Simulation summary

Task: estimate the r2SCAN result for trigonal MgAl2O4 (space group P3m1).
Answer: high-frequency edge of the phonon DOS 859 cm-1, highest LO phonon frequency at Γ 859 cm-1, mean phonon frequency 474 cm-1, first-moment Debye temperature 909 K, width of the largest phonon bandgap 0 cm-1 and vibrational zero-point energy 88.1 meV atom⁻¹
In experiments on MgAl2O4 (Fd-3m), the Debye temperature is 879 K (from elastic constants, from Voigt-Reuss-Hill speeds of measured elastic constants).

Q: What does r2SCAN give for rhombohedral GdZnPO (space group R-3m)?
A: The vibrational Helmholtz energy A_vib at 50 K is 43 meV atom⁻¹, the vibrational Helmholtz energy A_vib at 100 K is 40 meV atom⁻¹, the vibrational Helmholtz energy A_vib at 200 K is 26 meV atom⁻¹, the vibrational Helmholtz energy A_vib at 298 K is 2 meV atom⁻¹, the vibrational Helmholtz energy A_vib at 600 K is -113 meV atom⁻¹ and the vibrational Helmholtz energy A_vib at 1000 K is -323 meV atom⁻¹.